Task: estimate the PW91 result for LuNi4Sn (space group F-43m, cubic) ((001)-plane biaxial strain: +1.5%, cell clamped out of plane).
Answer: calculated energy gap 0.0 eV

Q: What does HSE06+D3 give for CdGa2S2Se2 (space group Fmm2, orthorhombic)?
A: The atomic volume is 23 Å^3/atom.

Task: estimate the r2SCAN meta-GGA result for KCuCdS2 (space group I-4m2).
Answer: electronic dielectric constant 5.05, lowest optic-mode frequency ω_opt,min -30 1/cm and highest phonon frequency at Γ with the non-analytical term correction 285 1/cm

Q: What does PET-OMat-S (machine-learned potential) give for fluorite-type cobalt disilicide (space group Fm-3m, cubic) (uniaxial strain ∥ [001]: -3%)?
A: The atomic volume is 13 Å^3/atom.
Experimentally, unstrained CoSi2 (Fm-3m) has a volume of 12.87 Å³/atom (diffraction).